DFT results

Q: What does r2SCAN meta-GGA give for C15 Pt2Sr?
A: The enthalpy of formation is -0.95 eV atom⁻¹.

Task: estimate the DFT (PBEsol) result for monoclinic SnSc2Se2S2 (Cm, monoclinic).
Answer: enthalpy of formation -1.41 eV atom⁻¹

Task: estimate the r2SCAN meta-GGA result for westerveldite (iron monoarsenide).
Answer: enthalpy of formation -0.11 eV atom⁻¹
When it is measured, the formation enthalpy is -43.51 kJ/mol (westerveldite, 298.15 K).

Task: estimate the r²SCAN+rVV10+SOC result for tetragonal Ti3C2N (I4/mmm, tetragonal).
Answer: enthalpy of formation -1.41 eV atom⁻¹

Q: What does r²SCAN+rVV10 give for tetragonal Hg3BaSb (I4mm, tetragonal)?
A: The enthalpy of formation is -0.53 eV atom⁻¹.

Q: What does r²SCAN+U give for tetragonal ferrous chromite?
A: The enthalpy of formation is -2.17 eV atom⁻¹.
Experiment gives FeCr2O4 (chromite, Fd-3m) a formation enthalpy of -1444.7 kJ/mol (298 K).

Q: What does DFT (PBEsol) give for Tl2CdTiS4 (I-42m)?
A: The enthalpy of formation is -0.74 eV atom⁻¹.

Task: estimate the revPBE+D3 result for cubic NaBrO3 (sodium bromate) (P2_13, cubic).
Answer: enthalpy of formation -0.58 eV atom⁻¹
Experimentally, it has a formation enthalpy of -334.1 kJ/mol (298.15 K, National Bureau of Standards evaluation of thermochemical measurements).

Q: What does r2SCAN meta-GGA give for tetragonal Sn4PtIr3La2 (P-4m2, tetragonal)?
A: The enthalpy of formation is -0.73 eV atom⁻¹.

Q: What does MACE-MPA-0 (machine-learned potential) give for rhombohedral ScIn3O6 (R-3, rhombohedral)?
A: The enthalpy of formation is -2.19 eV atom⁻¹.

Task: estimate the r2SCAN meta-GGA result for orthorhombic NiYGe2 (Cmcm, orthorhombic).
Answer: enthalpy of formation -0.74 eV atom⁻¹

Q: What does r²SCAN0 give for 1T-chromium ditelluride?
A: The enthalpy of formation is -0.39 eV atom⁻¹.

Task: estimate the r²SCAN+rVV10 result for C8H12N2S2Zn2 (Cmc21).
Answer: enthalpy of formation -0.24 eV atom⁻¹

Task: estimate the r2SCAN meta-GGA result for orthorhombic TiHf2N2 (Pnma, orthorhombic).
Answer: enthalpy of formation -1.61 eV atom⁻¹

Task: estimate the r²SCAN+rVV10 result for BaCa4Se5 (C2/m).
Answer: enthalpy of formation -2.31 eV atom⁻¹

Task: estimate the DFT-LDA result for tetragonal InZn3Sr2Ge4 (P-4m2, tetragonal) (remark: doubtful: it includes the strain energy of another functional's geometry).
Answer: enthalpy of formation -0.37 eV atom⁻¹